Simulation summary

Experimentally, Sr3NSb (Pm-3m) has an optical gap of 1.15 eV (at an unstated temperature, by diffuse reflectance, on a powder). Calculations on antiperovskite Sr3NSb (space group Pm-3m, no. 221) (+2.4% biaxial strain in the (111) plane, other dimensions held) with mBJ yield a theoretical smallest direct gap of 0.829 eV.
Calculations on a sheet of MoSeTe (two layers, parallel, Te over Mo) with PBE+D3(BJ) yield a theoretical smallest direct gap of 0.763 eV.
With DFT (PBE), we obtain for the (11-20) surface of Mg2CdZnS4 (space group P3m1) (10.1 Å film) a theoretical smallest direct gap of 2.470 eV.
In experiments on HfO2 (monoclinic, P21/c), the smallest direct gap is 5.61 eV (powder, 300 K, diffuse reflectance). With RPBE, we obtain for HfO2 (space group P42/nmc, no. 137) a theoretical smallest direct gap of 4.736 eV.
Calculations on a sheet of Mo4Se5S3 (space group Cm) (2 layers) with HSE06@PBE yield a theoretical smallest direct gap of 1.882 eV.
Calculations on a freestanding sheet of ordered Sb2Se1.5Te1.5 (space group C2/m, no. 12) (2 layers) with HSE06 hybrid DFT yield a theoretical smallest direct gap of 0.575 eV.
Experiment gives unstrained MgO (Fm-3m) a band gap of 8.0 eV (probably optical gap). Calculations on MgO (space group Fm-3m) (-1.5% biaxial strain in the (001) plane, other dimensions held) with HSE06 hybrid DFT yield a theoretical smallest direct gap of 6.726 eV.
With GW (G0W0@PBE), we obtain for Mg3NF3 (space group Pm-3m, no. 221) (+2.4% biaxial strain in the (111) plane) a theoretical smallest direct gap of 5.960 eV.
Experimentally, unstrained SiO2 (P42/mnm) has an optical gap of 8.75 eV (single crystal, 290 K, optical absorption threshold). With HSE06@PBE, we obtain for α-quartz SiO2 (space group P3121, no. 152) (+2.4% uniaxial strain along [0001]) a theoretical smallest direct gap of 7.897 eV.
Calculations on delafossite CuRhO2 (space group R-3m) (-0.8% biaxial strain in the (0001) plane) with optB88-vdW yield a theoretical smallest direct gap of 1.001 eV.
With HSE06@PBE, we obtain for RbPb2PBr2 (space group P-6m2) a theoretical smallest direct gap of 0.581 eV.
When BN (hexagonal (layered), P63/mmc) is measured, the smallest direct gap is 6.42 eV (film, 300 K, photocurrent excitation spectroscopy). With GFN1-xTB (tight binding), we obtain for BN (space group P-6m2, no. 187) (at 6 GPa) a theoretical smallest direct gap of 3.717 eV.
With GW (G0W0@PBE), we obtain for ordered Ge0.25Si0.75 (space group P-4m2, no. 115) a theoretical smallest direct gap of 1.139 eV.
With DFT (PBE), we obtain for ordered Hf0.25Zr0.75S2 (space group C2/c, no. 15) a theoretical smallest direct gap of 0.952 eV.
With HSE06 hybrid DFT, we obtain for a freestanding sheet of BiSbSeTe2 (two layers, turned 180°, Te over Se) a theoretical smallest direct gap of 0.808 eV.
As measured, In0.5Al0.5N (alloy, wurtzite, P63mc) has an optical gap of 2.56 eV (film, sputtered on sapphire, degenerate n-type 10^20-10^21 cm-3, Burstein-Moss shifted). Calculations on ordered In0.5Al0.5N (space group R-3m, no. 166) (+3.38% shear strain between [1-100] and [0001]) with HSE06@PBE yield a theoretical smallest direct gap of 3.267 eV.